First-principles data

- Hf (P6$_{3}$/mmc): r2SCAN S$_{vib}$(50 K) 7.6 J/(mol K), S$_{vib}$(100 K) 20.2 J/(mol K), S$_{vib}$(200 K) 36.1 J/(mol K), S$_{vib}$(298 K) 45.8 J/(mol K), S$_{vib}$(600 K) 63.0 J/(mol K), S$_{vib}$(1000 K) 75.7 J/(mol K) [observed: Hf (hcp, P63/mmc): standard entropy = 43.56 J/(mol K) (298.15 K)]
- Y$_{2}$Pd$_{3}$Cu$_{2}$ (C2/m): r2SCAN energy above hull (E$_{hull}$) 63 meV atom⁻¹, cohesion energy 4.67 eV per atom, DOS at E$_{F}$ 0.41 per eV per atom, unenhanced Sommerfeld coefficient γ 6.79 mJ/(mol K²), density ρ 8.27 g cm⁻³
- B2 CsBr: PBEsol mean linear expansion coefficient α at 300 K 49.94 ppm/K, average Grüneisen parameter at 300 K 2.220, C$_{p}$ at 300 K 54.46 J/(mol K), 298.15 K entropy 114.20 J/(mol K) [observed: linear thermal expansion coefficient = 48 10⁻⁶/K (cubic, single crystal), Grüneisen parameter = 1.93 (expansion), heat capacity = 52.93 J/(mol K) (298 K), standard entropy = 113.1 J/(mol K) (298.15 K, evaluated compilation)]
- Au (Fm-3m): a learned potential, harmonic, on a structure that the potential relaxed and DFT didn't ω$_{upper}$/ω$_{lower}$ of the lowest phonon gap (MLIP, 1 if none) 1, zero-point energy from a machine-learned potential 18.0 meV atom⁻¹, harmonic lattice entropy at 298 K from ML force field phonons 46.2 J/(mol K) [observed: standard entropy = 11.32 cal/(mol K) (298.16 K, calorimetry)]
- Ti$_{6}$O (P-31m), +1% [0001] uniaxial strain: PBEsol+DMFT Sommerfeld constant 13.993 mJ/(mol K²)
- BaFe$_{2}$Si$_{2}$ (I4/mmm): r2SCAN energy above hull (E$_{hull}$) 139 meV atom⁻¹, cohesion energy 4.36 eV per atom, DOS at E$_{F}$ 0.36 per eV per atom, unenhanced Sommerfeld coefficient γ 4.30 mJ/(mol K²), density ρ 4.99 g cm⁻³
- Hf$_{2}$IrPt$_{5}$ (Pbam): r2SCAN energy above hull (E$_{hull}$) 7 meV atom⁻¹, cohesion energy 7.13 eV per atom, DOS at E$_{F}$ 0.41 per eV per atom, unenhanced Sommerfeld coefficient γ 7.68 mJ/(mol K²), density ρ 19.87 g cm⁻³, SOC-corrected formation energy -1.070 eV per atom
- KNa2Sb (Fm-3m): r2SCAN+rVV10 S$_{vib}$(50 K) 25.2 J/(mol K), S$_{vib}$(100 K) 69.2 J/(mol K), S$_{vib}$(200 K) 130.0 J/(mol K), S$_{vib}$(298 K) 168.0 J/(mol K), S$_{vib}$(600 K) 236.8 J/(mol K), S$_{vib}$(1000 K) 287.6 J/(mol K)
- Fe3Pd8 (C2/m): r2SCAN energy above hull (E$_{hull}$) 7 meV atom⁻¹, cohesion energy 4.41 eV per atom, DOS at E$_{F}$ 0.49 per eV per atom, unenhanced Sommerfeld coefficient γ 12.5 mJ/(mol K²), density ρ 10.73 g cm⁻³
- alpha-SrAl$_{2}$O$_{4}$: r2SCAN equilibrium volume at 300 K 13.85 Å^3/atom, ρ(300 K) 3.52 g cm⁻³, static bulk modulus B$_{0}$ 86 GPa, K(T = 0 K) 84 GPa, K(T = 300 K) 83 GPa, heat capacity at constant pressure (T = 300 K) 123.2 J/(mol K) [observed: volume = 13.71 Å³/atom (diffraction), heat capacity = 119.03 J/(mol K) (298 K)]
- MnCr$_{2}$O$_{8}$ (P-3): r2SCAN+U+rVV10 C$_{v}$(50 K) 28 J/(mol K), C$_{v}$(100 K) 77 J/(mol K), C$_{v}$(200 K) 150 J/(mol K), C$_{v}$(298 K) 191 J/(mol K), C$_{v}$(600 K) 244 J/(mol K), C$_{v}$(1000 K) 262 J/(mol K)
- V$_{2}$Mn$_{3}$Al (P4/mmm): PBEsol+DMFT Sommerfeld constant 38.346 mJ/(mol K²)